{"compound": "Zr2CrNiIr2Al2", "space_group": "#115", "method": "r2SCAN", "site moments (Zr) [μB]": -0.10, "site moments (Cr) [μB]": 3.18, "site moments (Ni) [μB]": -0.77, "site moments (Al) [μB]": -0.05}
{"compound": "B2 ScRu", "space_group": "Pm-3m", "method": "r2SCAN", "volume [Å³ per atom]": 16.3, "experiment": "volume = 16.43 Å³/atom (diffraction)"}
{"compound": "Sc3CdC(210) surface", "space_group": "#221", "method": "r2SCAN", "surface energy [J/m²]": 1.68}
{"compound": "Rb2SnCl6 (111) [Fm-3m] on top of PbS (111) [Fm-3m]", "method": "r2SCAN+rVV10", "work of separation [J/m²]": 0.174, "shortest distance across [Å]": 3.48, "interface dipole [eV]": 0.119}
{"compound": "BaCaTa2O7", "space_group": "#71", "system": "electron carriers", "method": "r2SCAN + spin-orbit coupling", "highest power factor over relaxation time (300 K) [×10¹⁰ W/(m K² s)]": 7.4, "highest power factor over relaxation time (600 K) [×10¹⁰ W/(m K² s)]": 20, "highest power factor over relaxation time (900 K) [×10¹⁰ W/(m K² s)]": 31}
{"compound": "tetragonal barium metatitanate", "space_group": "#99", "system": "nickel at the titanium position (Ni_Ti)", "method": "r2SCAN with HSE06 band edges", "remark": "further charges may be stable; By its imaginary polar vibration the perfect crystal would distort at 0 K, and these numbers are for the undistorted form", "transition level above valence band (0/-2) [eV]": 0.97, "transition level below conduction band (0/-2) [eV]": 2.34}
{"compound": "film of Au (001) on Hf-terminated SrHfO3 (101) (orthorhombic perovskite type)", "method": "r2SCAN+rVV10", "remark": "this method failed a lab check: a work of adhesion's change between two substrates", "work of separation [J/m²]": 1.23, "work of adhesion (at most twice the metal's surface energy) [J/m²]": 1.23, "contact angle [degrees]": 97}
{"compound": "Mn2Pt9As", "space_group": "P4/mmm", "method": "r2SCAN + spin-orbit coupling", "spin magnetisation [T]": 0.64}